DFT results

1. Nb: PET-OMAD-S (machine-learned potential) average linear thermal expansion coefficient at room temperature 8.255 ppm/°C, mode-averaged Grüneisen parameter at room temperature 1.606, isobaric heat capacity at room temperature 24.30 J/(mol K), standard entropy at 298.15 K 37.33 J/(mol K); vs experiment: linear thermal expansion coefficient 7.5 10⁻⁶/K (bcc), Grüneisen parameter 1.59 (bcc), heat capacity 25.3 J/(mol K) (bcc, 298 K), standard entropy 36.4 J/(mol K) (298.15 K, evaluated compilation)
2. YP in Fm3̄m: PET-OMAD-S (machine-learned potential) average linear thermal expansion coefficient at room temperature 10.54 ppm/°C, mode-averaged Grüneisen parameter at room temperature 1.691, isobaric heat capacity at room temperature 46.42 J/(mol K), standard entropy at 298.15 K 56.36 J/(mol K)
3. rock-salt RbCl in Fm3̄m: PBE average linear thermal expansion coefficient at room temperature 41.44 ppm/°C, mode-averaged Grüneisen parameter at room temperature 1.633, isobaric heat capacity at room temperature 52.10 J/(mol K), standard entropy at 298.15 K 98.30 J/(mol K); vs experiment: linear thermal expansion coefficient 36 10⁻⁶/K (NaCl type), Grüneisen parameter 0 (NaCl structure, thermodynamic, low temperature), heat capacity 52.41 J/(mol K) (298 K), standard entropy 95.9 J/(mol K) (298.15 K, evaluated compilation)
4. Al₄Rh₃Ir in Im3̄m: PET-OMAD-S (machine-learned potential) average linear thermal expansion coefficient at room temperature 9.120 ppm/°C, mode-averaged Grüneisen parameter at room temperature 1.945, isobaric heat capacity at room temperature 181.28 J/(mol K), standard entropy at 298.15 K 206.24 J/(mol K)
5. h-ScN: PBEsol average linear thermal expansion coefficient at room temperature 5.442 ppm/°C, mode-averaged Grüneisen parameter at room temperature 1.192, isobaric heat capacity at room temperature 37.30 J/(mol K), standard entropy at 298.15 K 29.94 J/(mol K); vs experiment: ScN (Fm-3m): linear thermal expansion coefficient 8.1 10⁻⁶/K (Debye-Scherrer X-ray diffraction), heat capacity 37.1 J/(mol K) (298.15 K), standard entropy 29.7 J/(mol K) (298.15 K)
6. B1 TiC, at 12 GPa: PBE average linear thermal expansion coefficient at room temperature 4.687 ppm/°C, mode-averaged Grüneisen parameter at room temperature 1.497, isobaric heat capacity at room temperature 33.40 J/(mol K), standard entropy at 298.15 K 23.06 J/(mol K); vs experiment: TiC (Fm-3m) at ambient pressure: heat capacity 33.88 J/(mol K) (300 K), standard entropy 24.2 J/(mol K) (298 K); TiC (fcc, Fm-3m) at ambient pressure: linear thermal expansion coefficient 7.4 10⁻⁶/K
7. rock-salt HfC in Fm3̄m: PET-OMAD-S (machine-learned potential) average linear thermal expansion coefficient at room temperature 6.648 ppm/°C, mode-averaged Grüneisen parameter at room temperature 1.744, isobaric heat capacity at room temperature 38.72 J/(mol K), standard entropy at 298.15 K 41.56 J/(mol K); vs experiment: linear thermal expansion coefficient 6.3 10⁻⁶/K (polycrystal, 298 to 1273 K), heat capacity 37.4 J/(mol K) (B1), standard entropy 9.85 cal/(mol K) (298 K)
8. fluorite-type Al₂Au: PET-OMAD-S (machine-learned potential) average linear thermal expansion coefficient at room temperature 11.57 ppm/°C, mode-averaged Grüneisen parameter at room temperature 1.677, isobaric heat capacity at room temperature 69.75 J/(mol K), standard entropy at 298.15 K 90.66 J/(mol K)
9. PdAg₃ in Pm3̄m: PBEsol average linear thermal expansion coefficient at room temperature 14.40 ppm/°C, mode-averaged Grüneisen parameter at room temperature 2.353, isobaric heat capacity at room temperature 100.28 J/(mol K), standard entropy at 298.15 K 156.40 J/(mol K)
10. antiperovskite Ca₃NBi: PBEsol average linear thermal expansion coefficient at room temperature 13.18 ppm/°C, mode-averaged Grüneisen parameter at room temperature 1.406, isobaric heat capacity at room temperature 116.05 J/(mol K), standard entropy at 298.15 K 158.50 J/(mol K)
11. OsSi in Pm3̄m: PBEsol average linear thermal expansion coefficient at room temperature 7.077 ppm/°C, mode-averaged Grüneisen parameter at room temperature 2.314, isobaric heat capacity at room temperature 45.08 J/(mol K), standard entropy at 298.15 K 51.78 J/(mol K)
12. zinc-blende CdS in F-43m: PET-OMAD-S (machine-learned potential) average linear thermal expansion coefficient at room temperature 3.529 ppm/°C, mode-averaged Grüneisen parameter at room temperature 0.410, isobaric heat capacity at room temperature 46.42 J/(mol K), standard entropy at 298.15 K 72.90 J/(mol K); vs experiment: CdS (P63mc): Grüneisen parameter 0.61 (298 K), standard entropy 69 J/(mol K) (298 K); CdS (wurtzite, P63mc): linear thermal expansion coefficient 4 10⁻⁶/K, heat capacity 47.4 J/(mol K) (298 K)
13. Na in C2/m: PET-OMAD-S (machine-learned potential) (remark: doubtful) average linear thermal expansion coefficient at room temperature 49.57 ppm/°C, mode-averaged Grüneisen parameter at room temperature 1.068, isobaric heat capacity at room temperature 25.69 J/(mol K), standard entropy at 298.15 K 47.18 J/(mol K); vs experiment: Na (Im-3m): linear thermal expansion coefficient 71 10⁻⁶/K, Grüneisen parameter 1.25 (293 K, from expansion), heat capacity 28.41 J/(mol K) (298 K); Na (bcc, Im-3m): standard entropy 51.3 J/(mol K) (298 K)
14. VW3 in Fm-3m: PET-OMAD-S (machine-learned potential) average linear thermal expansion coefficient at room temperature 5.273 ppm/°C, mode-averaged Grüneisen parameter at room temperature 1.630, isobaric heat capacity at room temperature 94.08 J/(mol K), standard entropy at 298.15 K 123.80 J/(mol K)
15. AlAs: PBEsol average linear thermal expansion coefficient at room temperature 3.898 ppm/°C, mode-averaged Grüneisen parameter at room temperature 0.529, isobaric heat capacity at room temperature 44.24 J/(mol K), standard entropy at 298.15 K 55.34 J/(mol K); vs experiment: linear thermal expansion coefficient 5.2 10⁻⁶/K (sphalerite, 300 to 1100 K, mean, from lattice parameter data), Grüneisen parameter 0.66 (high-temperature value, thermal expansion), heat capacity 45.8 J/(mol K) (cubic, 300 K), standard entropy 60.2 J/(mol K) (cubic, 298 K)
16. B2 RhAl in Pm-3m, at 3 GPa: PET-OMAD-S (machine-learned potential) average linear thermal expansion coefficient at room temperature 9.028 ppm/°C, mode-averaged Grüneisen parameter at room temperature 1.934, isobaric heat capacity at room temperature 45.06 J/(mol K), standard entropy at 298.15 K 49.70 J/(mol K)
17. Hf₂SiGeS₂ in P4̄m2: PBEsol average linear thermal expansion coefficient at room temperature 8.314 ppm/°C, mode-averaged Grüneisen parameter at room temperature 1.581, isobaric heat capacity at room temperature 136.38 J/(mol K), standard entropy at 298.15 K 162.84 J/(mol K)
18. WC-type MoP: PBEsol average linear thermal expansion coefficient at room temperature 5.172 ppm/°C, α⊥c(300 K) 5.327 ppm/°C, αc at room temperature 4.863 ppm/°C, mode-averaged Grüneisen parameter at room temperature 1.454, isobaric heat capacity at room temperature 42.74 J/(mol K), standard entropy at 298.15 K 41.00 J/(mol K)
19. rock-salt NaF in Fm-3m: PET-OMAD-S (machine-learned potential) average linear thermal expansion coefficient at room temperature 34.95 ppm/°C, mode-averaged Grüneisen parameter at room temperature 1.619, isobaric heat capacity at room temperature 47.70 J/(mol K), standard entropy at 298.15 K 52.38 J/(mol K); vs experiment: linear thermal expansion coefficient 33.5 10⁻⁶/K (cubic, single crystal), Grüneisen parameter 1.51 (298 K), heat capacity 11 cal/(mol K) (298 K), standard entropy 51.46 J/(mol K) (298.15 K)
20. Al4SbAs3 in P-43m: PBEsol average linear thermal expansion coefficient at room temperature 4.005 ppm/°C, mode-averaged Grüneisen parameter at room temperature 0.528, isobaric heat capacity at room temperature 178.72 J/(mol K), standard entropy at 298.15 K 233.76 J/(mol K), signed birefringence (nε − nω) 0.000
21. Ir3Pt in Pm-3m: PBEsol average linear thermal expansion coefficient at room temperature 6.710 ppm/°C, mode-averaged Grüneisen parameter at room temperature 2.522, isobaric heat capacity at room temperature 100.84 J/(mol K), standard entropy at 298.15 K 146.64 J/(mol K); vs experiment: Pt0.25Ir0.75 (alloy, Fm-3m): linear thermal expansion coefficient 7.38 10⁻⁶/K (295 to 378 K, push-rod dilatometry)
22. antifluorite Mg₂Ge: PBEsol average linear thermal expansion coefficient at room temperature 15.38 ppm/°C, mode-averaged Grüneisen parameter at room temperature 1.376, isobaric heat capacity at room temperature 70.65 J/(mol K), standard entropy at 298.15 K 89.10 J/(mol K); vs experiment: linear thermal expansion coefficient 15 10⁻⁶/K (300 K), Grüneisen parameter 1.46 (polycrystal, 295 K, macroscopic value from thermal expansion and calorimetry), heat capacity 69.62 J/(mol K) (300 K), standard entropy 86.7 J/(mol K) (298 K)
23. zinc-blende BeS in F-43m: PBEsol average linear thermal expansion coefficient at room temperature 5.790 ppm/°C, mode-averaged Grüneisen parameter at room temperature 0.800, isobaric heat capacity at room temperature 36.14 J/(mol K), standard entropy at 298.15 K 30.10 J/(mol K); vs experiment: heat capacity 34.1 J/(mol K) (298 K), standard entropy 34 J/(mol K) (cubic)
24. AlB2N3 in Cmc21: PBEsol average linear thermal expansion coefficient at room temperature 2.201 ppm/°C, mode-averaged Grüneisen parameter at room temperature 0.783, isobaric heat capacity at room temperature 67.26 J/(mol K), standard entropy at 298.15 K 37.098 J/(mol K)
25. Ti₂ZrB₆ in R3̄m: PBEsol average linear thermal expansion coefficient at room temperature 4.720 ppm/°C, mode-averaged Grüneisen parameter at room temperature 1.304, isobaric heat capacity at room temperature 136.26 J/(mol K), standard entropy at 298.15 K 90.99 J/(mol K)
26. RbO2 in I4/mmm: PBEsol (remark: doubtful) average linear thermal expansion coefficient at room temperature 54.36 ppm/°C, α⊥c(300 K) 65.16 ppm/°C, αc at room temperature 32.76 ppm/°C, mode-averaged Grüneisen parameter at room temperature 2.069, isobaric heat capacity at room temperature 75.63 J/(mol K), standard entropy at 298.15 K 110.55 J/(mol K)
27. rock-salt ZrC: PBEsol average linear thermal expansion coefficient at room temperature 5.405 ppm/°C, mode-averaged Grüneisen parameter at room temperature 1.562, isobaric heat capacity at room temperature 37.92 J/(mol K), standard entropy at 298.15 K 33.02 J/(mol K); vs experiment: linear thermal expansion coefficient 6.7 10⁻⁶/K (face-centred cubic, 293 to 873 K), heat capacity 38 J/(mol K), standard entropy 33.3 J/(mol K) (cubic, 298 K)
28. Ga₃Sr₃SiGe₂H₃ in R3: PET-OMAD-S (machine-learned potential) average linear thermal expansion coefficient at room temperature 19.02 ppm/°C, mode-averaged Grüneisen parameter at room temperature 1.518, isobaric heat capacity at room temperature 237.1 J/(mol K), standard entropy at 298.15 K 341.4 J/(mol K)
29. rock-salt RbI: PET-OMAD-S (machine-learned potential) average linear thermal expansion coefficient at room temperature 43.62 ppm/°C, mode-averaged Grüneisen parameter at room temperature 1.663, isobaric heat capacity at room temperature 52.82 J/(mol K), standard entropy at 298.15 K 120.52 J/(mol K); vs experiment: linear thermal expansion coefficient 38.8 10⁻⁶/K (NaCl structure, 300 K, X-ray), Grüneisen parameter 1.73 (298.15 K, thermodynamic), heat capacity 51.86 J/(mol K) (rock salt, single crystal, 298 K), standard entropy 118 J/(mol K) (cubic, 298 K)
30. cubic BAs in F4̄3m: PBEsol average linear thermal expansion coefficient at room temperature 3.930 ppm/°C, mode-averaged Grüneisen parameter at room temperature 0.796, isobaric heat capacity at room temperature 34.38 J/(mol K), standard entropy at 298.15 K 31.68 J/(mol K); vs experiment: linear thermal expansion coefficient 4.2 10⁻⁶/K (zinc blende, 300 to 773 K, powder XRD), Grüneisen parameter 0.82 (295 K, from measured expansion), heat capacity 31.4 J/(mol K) (zincblende, 300 K), standard entropy 31.5 J/(mol K) (298 K)
31. rock-salt CsCl: PET-OMAD-S (machine-learned potential) average linear thermal expansion coefficient at room temperature 44.06 ppm/°C, mode-averaged Grüneisen parameter at room temperature 1.887, isobaric heat capacity at room temperature 52.92 J/(mol K), standard entropy at 298.15 K 105.56 J/(mol K); vs experiment: CsCl (CsCl type, Pm-3m): Grüneisen parameter 2.06 (270 K, thermal expansion); CsCl (Pm-3m): linear thermal expansion coefficient 50 10⁻⁶/K (298 K), standard entropy 101.17 J/(mol K) (298 K); CsCl (cubic, Pm-3m): heat capacity 52.46 J/(mol K)
32. GaSb: PBEsol average linear thermal expansion coefficient at room temperature 6.401 ppm/°C, mode-averaged Grüneisen parameter at room temperature 0.723, isobaric heat capacity at room temperature 47.78 J/(mol K), standard entropy at 298.15 K 77.44 J/(mol K); vs experiment: linear thermal expansion coefficient 6.1 10⁻⁶/K (cubic, single crystal, 300 K), Grüneisen parameter 0.75 (high-temperature value, thermal expansion), heat capacity 11.6 cal/(mol K) (298 K, calorimetry), standard entropy 76.1 J/(mol K) (298 K)